Calculated properties

CeAsSe (Pnma)
functional: r2SCAN meta-GGA
states at the Fermi level: 0.29 per eV per atom

AgGa5Se4S4 (P-42m), at 600 K
functional: r2SCAN meta-GGA
lattice thermal conductivity (a): 1.8 W/(m K)
lattice thermal conductivity (b): 1.8 W/(m K)
lattice thermal conductivity (c): 0.59 W/(m K)

V2Se3 (C2/c)
functional: HSE06 hybrid DFT
calculated gap of one spin: 1.18 eV

MgO(100) [Fm-3m]/SiC(100) [F-43m], lattice match 2
functional: r²SCAN+rVV10
shortest distance across: 1.75 Å

Gd5V2O12 (C2, No. 5), at 600 kelvin
functional: r²SCAN+U
lattice thermal conductivity within one 100 nm grain (a): 2.8 W/(m K)
lattice thermal conductivity within one 100 nm grain (b): 2.9 W/(m K)
lattice thermal conductivity within one 100 nm grain (c): 2.2 W/(m K)

CdGa2Cl8 (C2/m, No. 12)
functional: r²SCAN+rVV10
energy above hull: 9 meV/atom
cohesive energy: 3.02 eV/atom
density: 3.04 g/cm³

Pd7In3 (C2/m, No. 12)
functional: r2SCAN meta-GGA
interband ε2 (3 eV): 9.3
interband ε2 (5 eV): 6.1

double perovskite Ca2AlNbO6
functional: HSEsol
static dielectric constant: 22
measured: static permittivity 27 (ceramic, at 7.02 GHz)

lanthanum zirconium oxide pyrochlore, biaxially strained by -1% in the (001) plane
functional: r2SCAN meta-GGA
volume: 14 Å³/atom
measured: unstrained La2Zr2O7 (Fd-3m): volume 14.35 Å³/atom (diffraction)

C12H30N2O7 (R3, No. 146)
functional: r²SCAN+rVV10
mean Bader charge (C): 0.41 e
mean Bader charge (H): 0.16 e
mean Bader charge (O): -1.15 e
mean Bader charge (N): -0.80 e

TaMnRhGa (F-43m, No. 216)
functional: r2SCAN meta-GGA
volume: 14 Å³/atom

C10H6OS2 (P2_12_12_1, No. 19)
functional: r²SCAN+rVV10
electrons per atom (filled shells, C 2p): 2.7
band centre from the valence band top (filled shells, C 2p): -5.27 eV
electrons per atom (filled shells, H 1s): 0.7
band centre from the valence band top (filled shells, H 1s): -6.92 eV
electrons per atom (filled shells, O 2p): 4.1
band centre from the valence band top (filled shells, O 2p): -6.31 eV